Calculated properties

Task: estimate the DFT-r2SCAN result for YCoSn in Pnma, #62.
Answer: ΔHf -0.50 eV per atom

Q: What does DFT-r2SCAN give for MgIr2 in P63/mmc?
A: The ΔHf is -0.32 eV per atom.

Q: What does r2SCAN+rVV10 give for LiPbF3 in R-3c, #167?
A: The ΔHf is -2.83 eV per atom.

Q: What does r2SCAN+rVV10 give for PtPoI8 in C2, #5?
A: The ΔHf is -0.17 eV per atom.

Q: What does DFT-r2SCAN give for monoclinic aluminum niobate?
A: The ΔHf is -3.04 eV per atom.

Task: estimate the r2SCAN+U result for CeInPaO6 in Cmcm, #63.
Answer: ΔHf -3.29 eV per atom

Q: What does BLYP give for TaRu2Al in P4/mmm (remark: doubtful: it includes the strain energy of another functional's geometry)?
A: The ΔHf is -0.63 eV per atom.

Task: estimate the r2SCAN+U result for Li3Co2(PO4)(P2O7) in C2, #5.
Answer: ΔHf -2.29 eV per atom

Task: estimate the DFT-r2SCAN result for Y2SiI in P63/mmc, #194.
Answer: ΔHf -1.07 eV per atom

Task: estimate the DFT-r2SCAN result for Zr3TaMoC5 in R3m.
Answer: ΔHf -0.75 eV per atom

Task: estimate the DFT-r2SCAN result for K2MgBr4 in I4/mmm, #139.
Answer: ΔHf -1.85 eV per atom

Q: What does DFT-PBEsol give for HfMoC2 in P-4m2?
A: The ΔHf is 0.07 eV per atom.

Task: estimate the DFT-PBEsol result for LaMo2B2 in I4/mmm, #139.
Answer: ΔHf -0.10 eV per atom

Task: estimate the SevenNet-0 (machine-learned potential) result for Ta2RhCu in I4/mmm, #139.
Answer: ΔHf -0.11 eV per atom

Q: What does PET-OMAD-S (machine-learned potential) give for TaW2Cu in F-43m, #216?
A: The ΔHf is 0.24 eV per atom.

Task: estimate the r2SCAN+rVV10 result for SiBiPo3 in R-3, #148.
Answer: ΔHf -0.07 eV per atom

Q: What does DFT-r2SCAN give for Nb5Co9Ga3Ge2 in I-4m2, #119?
A: The ΔHf is -0.33 eV per atom.

Q: What does DFT-r2SCAN give for Ir2BeSi in Fm-3m, #225?
A: The ΔHf is -0.69 eV per atom.

Q: What does DFT-r2SCAN give for LaPtSi3 in I4mm, #107?
A: The ΔHf is -0.88 eV per atom.

Q: What does r2SCAN+rVV10 give for lead(II,IV) oxide in P-1, #2?
A: The ΔHf is -1.14 eV per atom.
Experimentally, Pb3O4 (P42/mbc) has a formation enthalpy of -718.6 kJ/mol (298 K, Kubaschewski thermochemical tables).

Q: What does DFT-r2SCAN give for RbAl(SeO4)2 in P-1, #2?
A: The ΔHf is -1.42 eV per atom.

Q: What does DFT-PBE give for Ba2HgBi2 in Ibam, #72?
A: The ΔHf is -0.75 eV per atom.

Task: estimate the r2SCAN+rVV10 result for TlSmS2 in R-3m, #166.
Answer: ΔHf -1.71 eV per atom

Q: What does r2SCANh give for Sr3ZnSb2O9 in P-3m1, #164?
A: The ΔHf is -2.33 eV per atom.

Q: What does r2SCAN+rVV10 give for TaO2(CNO) in C2/m?
A: The ΔHf is -1.28 eV per atom.

Task: estimate the r2SCAN+rVV10 result for Hf6SiBr12 in R-3.
Answer: ΔHf -1.29 eV per atom

Task: estimate the r2SCAN+U result for Cs3V2Cl9 in P63/mmc.
Answer: ΔHf -1.92 eV per atom

Q: What does DFT-r2SCAN give for calcium molybdate in P4/nbm, #125?
A: The ΔHf is -2.71 eV per atom.
Measurements on CaMoO4 (I41/a) find a formation enthalpy of -1541.4 kJ/mol (single crystal, 298 K).

Q: What does DFT-r2SCAN give for LuPd2Si2 in I4/mmm, #139?
A: The ΔHf is -0.91 eV per atom.

Task: estimate the DFT-PBEsol result for zinc germanium nitride in R-3m, #166.
Answer: ΔHf 0.06 eV per atom

Q: What does PET-OMAD-S (machine-learned potential) give for B2 TiOs in Pm-3m, #221?
A: The ΔHf is -0.68 eV per atom.

Task: estimate the r2SCAN+rVV10 result for BaInGe5 in Cmc21, #36.
Answer: ΔHf -0.25 eV per atom